formula, symmetry, case, functional, result, measured
La4H11, "I4/mmm, #139", -, r2SCAN+rVV10, density 5.43 g/cm³; energy above competing phases 4 meV/atom; cohesive energy 3.56 eV/atom; states at Fermi level 0.23 per eV per atom, -
CrV(PO4)2F2, P-1, -, r2SCAN+U, volume 12 Å³ per atom, -
rock-salt NaCl, Fm-3m, -1.5% biaxial strain in the (001) plane, optB88-vdW, volume 21 Å³ per atom, "unstrained NaCl (Fm-3m): volume = 22.42 Å³/atom (295 K, diffraction)"
PBrCl4, "P-43m, #215", -, "PET-MAD, harmonic (on a structure that the potential relaxed and DFT didn't)", "lowest optical phonon at Γ (negative if imaginary) by a learned potential 64 cm⁻¹; highest phonon at Γ without the LO shift by a learned potential 583 cm⁻¹; lowest phonon among the waves that double the cell (negative if imaginary) by a learned potential -20 cm⁻¹; most imaginary phonon (negative, or 0 if there is none) by a learned potential -20 cm⁻¹; top of the phonon spectrum by a learned potential 596 cm⁻¹", -